Simulation summary

hybrid DFT (HSE06) gives monoclinic RuLi5O5 (space group No. 12) a calculated bandgap energy of 2.77 eV.
r²SCAN+rVV10 gives hexagonal YGdH2Br4 (space group No. 187) a calculated bandgap energy of 3.29 eV.
LAK predicts that tetragonal Ga2AgZr (space group No. 123) has a calculated bandgap energy of 0.00 eV.
hybrid DFT (HSE06) gives Rb3NaMnCl6 (space group R-3m) a calculated bandgap energy of 4.88 eV.
LDA (VWN) gives RbTe (space group Pbam) a calculated bandgap energy of 0.72 eV.
r²SCAN+rVV10 predicts that monoclinic PaCs2I8 (space group No. 12) has a calculated bandgap energy of 0.00 eV.
r²SCAN+U predicts that CaCu5O6 (space group P42/mmc) has a calculated bandgap energy of 0.96 eV.
Measurements on unstrained HfSiO4 (amorphous) find a band gap of 6.0 eV. hybrid DFT (HSE06) gives HfSiO4 (space group Cmmm) (+2.4% biaxial strain in the (010) plane, other dimensions held) a calculated bandgap energy of 3.41 eV.
hybrid DFT (HSE06) gives orthorhombic C3H7MnNO6 (space group No. 33) a calculated bandgap energy of 4.92 eV.
HSEsol gives triclinic CuBi8K23Cl48 (space group No. 1) a calculated bandgap energy of 4.08 eV.
LAK gives orthorhombic Ni2SrO3 (space group No. 65) a calculated bandgap energy of 0.00 eV.
When Sr2Nb2O7 (layered perovskite, Cmc21) is measured, the band gap is 4.0 eV. G0W0 with spin-orbit coupling predicts that monoclinic strontium pyroniobate (space group No. 4) has a calculated bandgap energy of 4.75 eV.
BLYP+D3(BJ) predicts that trigonal Bi2CaO6 (space group No. 162) (under biaxial strain of -1% in the (0001) plane) has a calculated bandgap energy of 0.52 eV.
DFT (r2SCAN) gives tetragonal Rh2CaSiP (space group No. 107) a calculated bandgap energy of 0.00 eV.
HSE12s gives hexagonal FeInO3 (space group No. 194) (P = 12 GPa) (remark: not the ground state; doubtful) a calculated bandgap energy of 2.85 eV.
hybrid DFT (HSE06) gives orthorhombic AgSeF5 (space group No. 62) a calculated bandgap energy of 5.25 eV.
HSE06+D3 gives kyawthuite (BiSbO4) (space group C2/c) a calculated bandgap energy of 4.48 eV.
hybrid DFT (HSE06) gives Rb2CuScCl6 (space group Fm-3m) a calculated bandgap energy of 3.70 eV.
Experiment gives BaTi2O5 (C2) a band gap of 3.4 eV (single crystal, optical absorption edge). hybrid DFT (HSE06) predicts that BaTi2O5 (space group C2) has a calculated bandgap energy of 3.68 eV.
DFT (r2SCAN) predicts that orthorhombic TiGe2O6 (space group No. 65) has a calculated bandgap energy of 1.81 eV.
r²SCAN+rVV10 gives monoclinic SnBaS3 (space group No. 15) a calculated bandgap energy of 1.20 eV.
r²SCAN+rVV10 gives orthorhombic C5H5AuClOP (space group No. 43) a calculated bandgap energy of 3.02 eV.
hybrid DFT (HSE06) gives Cu2HfTeSeS (space group C2/m) a calculated bandgap energy of 0.78 eV.
Experimentally, BaO (Fm-3m) has a band gap of 4.2 eV (single crystal). r²SCANh predicts that rocksalt barium oxide (space group No. 225) has a calculated bandgap energy of 3.11 eV.
hybrid DFT (HSE06) predicts that CsCr3F9 (space group P6/mmm) has a calculated bandgap energy of 0.00 eV.
hybrid DFT (HSE06) gives Ag4MnGe2S7 (space group Cc) a calculated bandgap energy of 2.16 eV.
r²SCAN+U predicts that CaMn(SeO4)2 (space group I-4m2) has a calculated bandgap energy of 3.77 eV.
hybrid DFT (HSE06) predicts that monoclinic C4H6CdO2S4 (space group No. 15) has a calculated bandgap energy of 3.36 eV.
hybrid DFT (HSE06) gives cubic Rh2AgTe4 (space group No. 227) a calculated bandgap energy of 0.00 eV.
DFT (r2SCAN) predicts that tetragonal Cu2TaHfGe4 (space group No. 99) has a calculated bandgap energy of 0.00 eV.
hybrid DFT (HSE06) predicts that Cd3Zn3(BO3)4 (space group R3) has a calculated bandgap energy of 3.85 eV.
DFT (r2SCAN) gives ScIr2Sn2 (space group Pmmn) a calculated bandgap energy of 0.00 eV.